Simulation summary

| compound | space group | measured | functional | net magnetic moment μ [μB/atom] |
|---|---|---|---|---|
| SnCu3P7 | P2_1/m | - | HSEsol | 0.0 |
| (O2)Al2F8 | Immm | - | r2SCAN+rVV10 | 0.0 |
| beta-lithium ferrophosphate | - | LiFePO4 (orthorhombic olivine, Pnma): saturation moment per atom 0.6286 μB (single crystal, in a saturating field, 5 K, pulsed-field magnetization) | r2SCAN+U | 0.0 |
| Nb2AmFrO7 | Pmc2_1 | - | r2SCAN | 0.5 |
| anduoite (ruthenium diarsenide) | - | - | r2SCAN+rVV10 | 0.0 |
| CdPtMn | Imm2 | - | r2SCAN | 1.4 |
| Al3Pd2Ba4 | C2/m | - | r2SCAN | 0.0 |
| PdNi3Sb3 | C2/c | - | r2SCAN+rVV10 | 0.0 |
| FeAsO2Cl | P2_1/m | - | r2SCAN+U | 0.0 |
| WPtSe3 | R-3m | - | r2SCAN+rVV10 | 0.0 |
| ordered Sn0.5Si0.5As | P3m1 | - | r2SCAN+rVV10 | 0.0 |
| CrCoSe4 | C2/m | - | r2SCAN+rVV10 | 0.4 |